Calculated properties

## Rb₄HCl₃ (No. 221)
PET-OMAD-S (machine-learned potential) results
mean linear thermal expansivity at 300 K: 38.72 10⁻⁶/K
mode-averaged Grüneisen parameter at T = 300 K: 1.548
isobaric heat capacity C_p at T = 300 K: 199.76 J/(mol K)
298.15 K entropy: 361.92 J/(mol K)

## cubic tin monotelluride (SnTe)
PBEsol results
mean linear thermal expansivity at 300 K: 18.67 10⁻⁶/K
mode-averaged Grüneisen parameter at T = 300 K: 2.016
isobaric heat capacity C_p at T = 300 K: 50.88 J/(mol K)
298.15 K entropy: 100.12 J/(mol K)
observed: linear thermal expansion coefficient = 21 10⁻⁶/K (cubic, 270 K), heat capacity = 12.422 cal/(mol K) (298 K), standard entropy = 101 J/(mol K) (298 K)

## hcp calcium (Ca) (No. 194)
PBEsol results
mean linear thermal expansivity at 300 K: 19.26 10⁻⁶/K
mode-averaged Grüneisen parameter at T = 300 K: 1.018
isobaric heat capacity C_p at T = 300 K: 25.66 J/(mol K)
298.15 K entropy: 42.65 J/(mol K)
observed: Ca (Fm-3m): linear thermal expansion coefficient = 22 10⁻⁶/K (below 300 C), Grüneisen parameter = 1.16, standard entropy = 41 J/(mol K) (298 K); Ca (α, Fm-3m): heat capacity = 6.28 cal/(mol K) (298.16 K)

## ferroelectric LN (LiNbO3) (No. 161)
PBEsol results
mean linear thermal expansivity at 300 K: 11.97 10⁻⁶/K
mode-averaged Grüneisen parameter at T = 300 K: 1.379
isobaric heat capacity C_p at T = 300 K: 96.60 J/(mol K)
298.15 K entropy: 87.35 J/(mol K)
observed: linear thermal expansion coefficient = 10 10⁻⁶/K (273 to 673 K, mean linear coefficient), heat capacity = 93 J/(mol K) (hexagonal, single crystal), standard entropy = 85.4 J/(mol K) (hexagonal, 298 K)

## ordered MgGeAs₁.₅P₀.₅ (No. 5)
PBEsol results
mean linear thermal expansivity at 300 K: 3.521 10⁻⁶/K
mode-averaged Grüneisen parameter at T = 300 K: 0.397
isobaric heat capacity C_p at T = 300 K: 91.20 J/(mol K)
298.15 K entropy: 126.36 J/(mol K)

## Ag₂AlBSe₄ (No. 82)
PBEsol results
mean linear thermal expansivity at 300 K: 5.883 10⁻⁶/K
mode-averaged Grüneisen parameter at T = 300 K: 0.729
isobaric heat capacity C_p at T = 300 K: 179.44 J/(mol K)
298.15 K entropy: 279.28 J/(mol K)

## VS (P-6m2)
PET-OMAD-S (machine-learned potential) results
mean linear thermal expansivity at 300 K: 8.890 10⁻⁶/K
mode-averaged Grüneisen parameter at T = 300 K: 1.669
isobaric heat capacity C_p at T = 300 K: 42.44 J/(mol K)
298.15 K entropy: 38.74 J/(mol K)
observed: VS (phase not stated): standard entropy = 60.7 J/(mol K) (298 K)

## Ti₃GaC (No. 221)
PBEsol results
mean linear thermal expansivity at 300 K: 6.634 10⁻⁶/K
mode-averaged Grüneisen parameter at T = 300 K: 1.331
isobaric heat capacity C_p at T = 300 K: 105.40 J/(mol K)
298.15 K entropy: 121.55 J/(mol K)

## Mg₄Cu₃AgSb₄ (No. 215)
r²SCAN results
mean linear thermal expansivity at 300 K: 16.12 10⁻⁶/K
mode-averaged Grüneisen parameter at T = 300 K: 1.828
isobaric heat capacity C_p at T = 300 K: 293.5 J/(mol K)
298.15 K entropy: 425.5 J/(mol K)

## NiRhSi₄ (No. 123)
r²SCAN results
mean linear thermal expansivity at 300 K: 8.407 10⁻⁶/K
mode-averaged Grüneisen parameter at T = 300 K: 1.679
isobaric heat capacity C_p at T = 300 K: 131.46 J/(mol K)
298.15 K entropy: 133.92 J/(mol K)

## Au (Fm-3m)
PBEsol results
mean linear thermal expansivity at 300 K: 14.44 10⁻⁶/K
mode-averaged Grüneisen parameter at T = 300 K: 3.155
isobaric heat capacity C_p at T = 300 K: 25.70 J/(mol K)
298.15 K entropy: 47.79 J/(mol K)
observed: linear thermal expansion coefficient = 13.8 10⁻⁶/K, Grüneisen parameter = 3.03 (fcc, 298 K, from expansion, compressibility and heat capacity), heat capacity = 25.4 J/(mol K) (298.15 K, evaluated compilation), standard entropy = 47.4 J/(mol K) (298.15 K, evaluated compilation)

## tetragonal strontium tungstate (SrWO4)
PET-OMAD-S (machine-learned potential) results
mean linear thermal expansivity at 300 K: 11.64 10⁻⁶/K
mode-averaged Grüneisen parameter at T = 300 K: 1.083
isobaric heat capacity C_p at T = 300 K: 117.00 J/(mol K)
298.15 K entropy: 143.88 J/(mol K)
observed: linear thermal expansion coefficient = 13.21 10⁻⁶/K (along c, 303 K, quoted from Deshpande and Suryanarayana), heat capacity = 31.413 cal/(mol K) (298 K), standard entropy = 138 J/(mol K) (tetragonal)

## MgAuSb (No. 216)
r²SCAN results
mean linear thermal expansivity at 300 K: 14.45 10⁻⁶/K
mode-averaged Grüneisen parameter at T = 300 K: 1.960
isobaric heat capacity C_p at T = 300 K: 73.98 J/(mol K)
298.15 K entropy: 118.89 J/(mol K)

## sperrylite (platinum diarsenide) (PtAs2)
PET-OMAD-S (machine-learned potential) results
mean linear thermal expansivity at 300 K: 7.769 10⁻⁶/K
mode-averaged Grüneisen parameter at T = 300 K: 1.531
isobaric heat capacity C_p at T = 300 K: 70.50 J/(mol K)
298.15 K entropy: 92.64 J/(mol K)

## half-Heusler TiPtGe
PBEsol results
mean linear thermal expansivity at 300 K: 6.980 10⁻⁶/K
mode-averaged Grüneisen parameter at T = 300 K: 1.588
isobaric heat capacity C_p at T = 300 K: 69.96 J/(mol K)
298.15 K entropy: 91.05 J/(mol K)

## delafossite silver indium oxide (AgInO2)
PBEsol results
remark: doubtful: it relaxed to a cell whose proportions differ from the given one's by over 8%
mean linear thermal expansivity at 300 K: 6.083 10⁻⁶/K
mode-averaged Grüneisen parameter at T = 300 K: 0.922
isobaric heat capacity C_p at T = 300 K: 83.00 J/(mol K)
298.15 K entropy: 107.96 J/(mol K)

## ordered Al₀.₅In₀.₅Sc (No. 123)
PBEsol results
mean linear thermal expansivity at 300 K: 13.20 10⁻⁶/K
mode-averaged Grüneisen parameter at T = 300 K: 1.556
isobaric heat capacity C_p at T = 300 K: 48.84 J/(mol K)
298.15 K entropy: 64.74 J/(mol K)

## theta-Al₂Cu (No. 140)
PBEsol results
mean linear thermal expansivity at 300 K: 14.86 10⁻⁶/K
mode-averaged Grüneisen parameter at T = 300 K: 1.818
isobaric heat capacity C_p at T = 300 K: 70.92 J/(mol K)
298.15 K entropy: 84.00 J/(mol K)
observed: linear thermal expansion coefficient = 16.1 10⁻⁶/K, heat capacity = 73.56 J/(mol K) (290 to 373 K, mean over 17-100 C)

## α-cristobalite SiO2 (P41212)
PBEsol results
mean linear thermal expansivity at 300 K: 29.67 10⁻⁶/K
CTE perpendicular to c at 300 K: 21.55 10⁻⁶/K
c-axis coefficient of thermal expansion (CTE) at 300 K: 45.90 10⁻⁶/K
mode-averaged Grüneisen parameter at T = 300 K: 0.659
isobaric heat capacity C_p at T = 300 K: 46.20 J/(mol K)
298.15 K entropy: 47.61 J/(mol K)
observed: linear thermal expansion coefficient = 12.5 10⁻⁶/K (α-cristobalite, 293 to 373 K), linear thermal expansion coefficient = 52.7 10⁻⁶/K (low cristobalite, along c, 301 to 491 K), heat capacity = 45 J/(mol K) (low cristobalite, 298 K), standard entropy = 42.7 J/(mol K) (α-cristobalite, 298 K); SiO2 (alpha-quartz, P3121): Grüneisen parameter = 0.703 (298 K)

## rock-salt AgBr (Fm-3m)
PBEsol results
mean linear thermal expansivity at 300 K: 27.18 10⁻⁶/K
mode-averaged Grüneisen parameter at T = 300 K: 2.406
isobaric heat capacity C_p at T = 300 K: 52.10 J/(mol K)
298.15 K entropy: 103.32 J/(mol K)
observed: linear thermal expansion coefficient = 35 10⁻⁶/K (NaCl type), Grüneisen parameter = 2.28 (expansion), heat capacity = 55 J/(mol K) (273 K), standard entropy = 107 J/(mol K) (cubic, 298 K)

## LaY₃P₄ (No. 221)
r²SCAN results
mean linear thermal expansivity at 300 K: 9.177 10⁻⁶/K
mode-averaged Grüneisen parameter at T = 300 K: 1.491
isobaric heat capacity C_p at T = 300 K: 186.64 J/(mol K)
298.15 K entropy: 237.28 J/(mol K)

## wakefieldite (yttrium orthovanadate) (YVO4)
r²SCAN results
mean linear thermal expansivity at 300 K: 3.833 10⁻⁶/K
mode-averaged Grüneisen parameter at T = 300 K: 0.691
isobaric heat capacity C_p at T = 300 K: 110.76 J/(mol K)
298.15 K entropy: 113.04 J/(mol K)
observed: linear thermal expansion coefficient = 7.3 10⁻⁶/K, heat capacity = 115 J/(mol K) (zircon, 298 K)

## rocksalt titanium mononitride (TiN)
r²SCAN results
mean linear thermal expansivity at 300 K: 6.954 10⁻⁶/K
mode-averaged Grüneisen parameter at T = 300 K: 1.889
isobaric heat capacity C_p at T = 300 K: 37.80 J/(mol K)
298.15 K entropy: 30.78 J/(mol K)
observed: linear thermal expansion coefficient = 9.35 10⁻⁶/K (cubic), heat capacity = 36.2 J/(mol K), standard entropy = 30.11 J/(mol K) (rock-salt, 298 K)

## ordered ScSb₀.₅As₀.₅ (No. 123)
PBEsol results
remark: doubtful: differences from other cells or methods may come from unequal k-meshes, smearings or other settings
mean linear thermal expansivity at 300 K: 12.15 10⁻⁶/K
mode-averaged Grüneisen parameter at T = 300 K: 1.653
isobaric heat capacity C_p at T = 300 K: 48.14 J/(mol K)
298.15 K entropy: 66.18 J/(mol K)

## In₄BiP₃ (No. 215)
PET-OMAD-S (machine-learned potential) results
mean linear thermal expansivity at 300 K: 5.802 10⁻⁶/K
mode-averaged Grüneisen parameter at T = 300 K: 0.685
isobaric heat capacity C_p at T = 300 K: 186.64 J/(mol K)
298.15 K entropy: 297.60 J/(mol K)

## OsRu3Se8 (R-3)
PET-OMAD-S (machine-learned potential) results
mean linear thermal expansivity at 300 K: 8.078 10⁻⁶/K
mode-averaged Grüneisen parameter at T = 300 K: 1.629
isobaric heat capacity C_p at T = 300 K: 278.9 J/(mol K)
298.15 K entropy: 333.0 J/(mol K)

## zincblende aluminum arsenide (AlAs), at 1.5 GPa
PBEsol results
mean linear thermal expansivity at 300 K: 3.056 10⁻⁶/K
mode-averaged Grüneisen parameter at T = 300 K: 0.445
isobaric heat capacity C_p at T = 300 K: 43.96 J/(mol K)
298.15 K entropy: 55.06 J/(mol K)
observed: AlAs (F-43m) at ambient pressure: linear thermal expansion coefficient = 5.2 10⁻⁶/K (300 K), Grüneisen parameter = 0.66 (high-temperature value, thermal expansion), heat capacity = 45.8 J/(mol K) (298.15 K); AlAs (cubic, F-43m) at ambient pressure: standard entropy = 60.2 J/(mol K) (298 K)

## beta-strontium bromide (SrBr2) (No. 225)
PBEsol results
mean linear thermal expansivity at 300 K: 24.78 10⁻⁶/K
mode-averaged Grüneisen parameter at T = 300 K: 1.890
isobaric heat capacity C_p at T = 300 K: 76.56 J/(mol K)
298.15 K entropy: 140.28 J/(mol K)
observed: SrBr2 (P4/n): heat capacity = 75.3 J/(mol K) (298 K), standard entropy = 141.4 J/(mol K) (298.15 K)

## SrCdSn2O6 (R3)
PET-OMAD-S (machine-learned potential) results
mean linear thermal expansivity at 300 K: 7.559 10⁻⁶/K
mode-averaged Grüneisen parameter at T = 300 K: 1.110
isobaric heat capacity C_p at T = 300 K: 203.4 J/(mol K)
298.15 K entropy: 225.9 J/(mol K)

## Sn₃PtO₈ (No. 71)
r²SCAN results
mean linear thermal expansivity at 300 K: 2.978 10⁻⁶/K
mode-averaged Grüneisen parameter at T = 300 K: 0.758
isobaric heat capacity C_p at T = 300 K: 218.3 J/(mol K)
298.15 K entropy: 208.0 J/(mol K)

## B2 nickel monoaluminide (NiAl)
r²SCAN results
mean linear thermal expansivity at 300 K: 11.06 10⁻⁶/K
mode-averaged Grüneisen parameter at T = 300 K: 1.860
isobaric heat capacity C_p at T = 300 K: 45.56 J/(mol K)
298.15 K entropy: 49.74 J/(mol K)
observed: linear thermal expansion coefficient = 14.8 10⁻⁶/K (mean up to 800 C), heat capacity = 45.9 J/(mol K) (300 K), standard entropy = 54.1 J/(mol K) (cubic, 298 K)

## calcite-type InBO3 (R-3c)
PBEsol results
mean linear thermal expansivity at 300 K: 4.795 10⁻⁶/K
mode-averaged Grüneisen parameter at T = 300 K: 0.892
isobaric heat capacity C_p at T = 300 K: 81.05 J/(mol K)
298.15 K entropy: 78.75 J/(mol K)